| Compound | Space group | Case | Functional | Result | measured |
|---|---|---|---|---|---|
| antifluorite Li2S | Fm-3m, #225 | - | PBEsol | orientation-averaged linear thermal expansion coefficient αL(300 K) 21.65 10⁻⁶/K; mode-averaged Grüneisen parameter at T = 300 K 1.209; Cp (300 K) 63.78 J/(mol K); S(298.15 K) 58.83 J/(mol K) | standard entropy = 15 cal/(mol K) (298 K) |
| NaCl-type LiI | - | - | PBEsol | orientation-averaged linear thermal expansion coefficient αL(300 K) 45.70 10⁻⁶/K; mode-averaged Grüneisen parameter at T = 300 K 2.018; Cp (300 K) 51.76 J/(mol K); S(298.15 K) 82.74 J/(mol K) | linear thermal expansion coefficient = 56 10⁻⁶/K (273 to 350 K), Grüneisen parameter = 2.19 (NaCl structure, from thermal data), heat capacity = 11.97 cal/(mol K) (298 K), standard entropy = 85.77 J/(mol K) (298.15 K) |
| fcc Pt | - | - | PBEsol | orientation-averaged linear thermal expansion coefficient αL(300 K) 8.251 10⁻⁶/K; mode-averaged Grüneisen parameter at T = 300 K 2.571; Cp (300 K) 25.78 J/(mol K); S(298.15 K) 40.67 J/(mol K) | linear thermal expansion coefficient = 9.1 10⁻⁶/K (fcc, 293 to 373 K), Grüneisen parameter = 2.54 (fcc), heat capacity = 25.8 J/(mol K) (293 K), standard entropy = 41.8 J/(mol K) (fcc, 298 K) |
| Hf3TiN4 | Pm-3m | - | PET-OMAD-S (machine-learned potential) | orientation-averaged linear thermal expansion coefficient αL(300 K) 8.880 10⁻⁶/K; mode-averaged Grüneisen parameter at T = 300 K 2.249; Cp (300 K) 157.28 J/(mol K); S(298.15 K) 164.96 J/(mol K) | - |
| ZnTe | F-43m | - | PBEsol | orientation-averaged linear thermal expansion coefficient αL(300 K) 8.098 10⁻⁶/K; mode-averaged Grüneisen parameter at T = 300 K 0.859; Cp (300 K) 48.38 J/(mol K); S(298.15 K) 81.84 J/(mol K) | linear thermal expansion coefficient = 8.19 10⁻⁶/K (cubic, 283 K), Grüneisen parameter = 0.07 (zincblende, low-temperature limit, from thermal expansion), heat capacity = 49.52 J/(mol K) (298.15 K, adiabatic calorimetry), standard entropy = 18.68 cal/(mol K) (zincblende, 298 K) |
| ordered InSb0.5As0.5 | P-4m2, #115 | - | PET-OMAD-S (machine-learned potential) | orientation-averaged linear thermal expansion coefficient αL(300 K) 4.670 10⁻⁶/K; mode-averaged Grüneisen parameter at T = 300 K 0.506; Cp (300 K) 48.12 J/(mol K); S(298.15 K) 83.72 J/(mol K) | - |
| GaB3As4 | P-43m, #215 | - | PBEsol | orientation-averaged linear thermal expansion coefficient αL(300 K) 4.989 10⁻⁶/K; mode-averaged Grüneisen parameter at T = 300 K 0.841; Cp (300 K) 155.84 J/(mol K); S(298.15 K) 162.72 J/(mol K) | - |
| beta-SnTe | - | under 6 GPa | PBEsol | orientation-averaged linear thermal expansion coefficient αL(300 K) 9.524 10⁻⁶/K; Cp (300 K) 49.48 J/(mol K); S(298.15 K) 91.50 J/(mol K) | SnTe (Fm-3m) at ambient pressure: linear thermal expansion coefficient = 21.3 10⁻⁶/K (298 K), standard entropy = 101.3 J/(mol K) (298 K); SnTe (NaCl type, Fm-3m) at ambient pressure: heat capacity = 12 cal/(mol K) (300 K) |